Ca2MoInN (P4/mmm) by HSE06 → frequency of the lowest Γ-point optical mode (negative values denote imaginary frequencies) 32.83 1/cm
MgSnN2 (Cm), lattice fixed to that of MgGeN2 by HSE06 → computed band gap E_g 2.31 eV [measured: unstrained MgSnN2 (alloy, Fm-3m): band gap = 2.3 eV]
KMn(SeO4)2 (P-1) by r2SCAN → max. atomic-sphere spin moment m_s 3.27 μ_B
Sc3RhPdGa3Ge (P-6) by r2SCAN → elastic constant C11 178 GPa, elastic constant C12 73.0 GPa, elastic constant C13 99.4 GPa, elastic constant C33 142 GPa, elastic constant C44 68.3 GPa
Ru6Cd5P (Immm), P = 20 GPa by BEEF-vdW → net magnetic moment μ 0.14 μB/atom
LiBa2AgAs2 (P-6m2) by r2SCAN → mass density 5.417 g/cm^3, mean nearest-neighbour (NN) spacing 2.938 Å, unit-cell edge length a 4.623 Å, unit-cell edge length c 8.930 Å, ⟨d_NN⟩ (As site, 3-fold coordination) 2.669 Å
AuSbF6 (Fm-3m), n-type carriers by r2SCAN + SOC (remark: The undoped crystal's own electrons and holes change the coefficient by 10 μV/K or more up to 10¹⁹ per cm³ at 600 K and up to 10¹⁹ at 900 K, and the second set's often at heavier doping and lower temperature too. Those values hang on the gap, and on giving electrons and holes the same relaxation time. r2SCAN usually makes a gap too narrow. HSE06 gives these bands a gap of 1.70 eV) → maximum PF/τ at 300 K 3.0 ×10¹⁰ W/(m K² s), maximum PF/τ at 600 K 8.4 ×10¹⁰ W/(m K² s), maximum PF/τ at 900 K 15 ×10¹⁰ W/(m K² s)
RbGeVSe3 (P21/m) by r2SCAN+rVV10 → Ge quadrupolar coupling magnitude 44.2 MHz, frequency of the uppermost Ge NQR line 7.34 MHz, electric field gradient V_zz at V 3.34 ×10²¹ V/m², (V_xx − V_yy)/V_zz at the V site 0.31, V quadrupolar coupling magnitude 4.20 MHz, frequency of the uppermost V NQR line 0.892 MHz
SnSe2 (I4/mcm), (110) surface by r2SCAN+rVV10 → surface formation energy 0.32 J/m²
Ba2SrTe3 (Immm) by r2SCAN+rVV10 and r2SCAN → valence-band Fröhlich constant 1.97, stabilisation energy of the hole polaron 37 meV, polaron effective mass m_p* (holes) 0.89 mₑ, average LO phonon energy 18 meV
Fe2CrO5 (C2/c) by r2SCAN+U → net magnetic moment μ 0.00 μB/atom
SrMoAsO6 (P312) by r2SCAN+U → electric field gradient V_zz at O 7.47 ×10²¹ V/m², (V_xx − V_yy)/V_zz at the O site 0.52, O quadrupolar coupling magnitude 4.62 MHz, frequency of the uppermost O NQR line 1.32 MHz
YAu6Zn6 (P6/mmm) by r2SCAN → E_form -0.41 eV atom⁻¹
Lu3Rh9Sn3Si2 (P-62m) by r2SCAN → modulus of elasticity in shear 82.3 GPa, elastic modulus 213 GPa, Poisson ratio 0.30, mass density 11 g/cm^3, bulk modulus (K) 174 GPa, universal anisotropy index A^U 0.06
Zn4TeSe2S (I-42m) by r2SCAN → mass density 5.17 g/cm^3, energy above the lowest-energy combination of other phases 22 meV/atom, E_coh per atom 2.81 eV atom⁻¹
CaTi4(PO4)6 (0001) surface (R-3), top layer Ti, then 3 O by r2SCAN → vertical relaxation of surface titanium (negative towards the centre of the slab) -0.66 Å
C5H5O2N3 (P21/m) by r2SCAN+rVV10 → E_form -0.12 eV atom⁻¹
RhIr8 (I4/mmm) by r2SCAN → ħω_p (intraband, unscreened) 8.94 eV, −Re(ε)/Im(ε) at a wavelength of 633 nm 0.62, fraction of incident sunlight absorbed by an opaque specimen 20 %, visible transmittance T_vis at a film thickness of 10 nm 9 %, width of the energy range where the principal components of Re ε differ in sign 0.00 eV, average interband contribution to Im(ε) in the 800–2500 nm range 52
V3WMn2 (P4/mmm) by r2SCAN → ħω_p (intraband, unscreened) 3.67 eV, minimum Drude plasma frequency over polarization directions 1.33 eV, lowest plasmon energy ħω_pl 15.48 eV, fraction of incident sunlight absorbed by an opaque specimen 40 %, visible transmittance T_vis at a film thickness of 10 nm 18 %, width of the energy range where the principal components of Re ε differ in sign 0.00 eV
Hf4In2BN (P-3m1) by r2SCAN → DOS at the Fermi level 0.34 per eV per atom
YCu3Se3 (R-3) by HSE06 with independent particles, at long wavelengths → long-wavelength birefringence in the independent-particle approximation with HSE06 bands 0.108, HSE06 independent-particle refractive index in the long-wavelength limit 2.84
B3 ZnO by r2SCAN shifted to the HSE06 gap → refractive index in the long-wavelength limit 1.96, electronic dielectric constant 3.85, real refractive index (589 nm) 2.10, photon energy hν at the 1 per micron onset of direct absorption 2.41 eV, computed offset of the absorption onset above the band gap 0.00 eV, photon energy hν at the 10 per micron onset of direct absorption 3.03 eV [measured: ZnO (P63mc): refractive index = 2.01 (average index); ZnO (wurtzite, P63mc): electronic permittivity = 3.72 (low temperature)]
Mg2RuGa3 (P63/mmc) by r2SCAN → shortest Ru–Ga distance 2.58 Å, shortest Mg–Ga distance 2.91 Å
ordered GaTe0.5S0.5 (P3m1) by rev-vdW-DF2 → mass density 3.92 g/cm^3, energy above the lowest-energy combination of other phases 184 meV/atom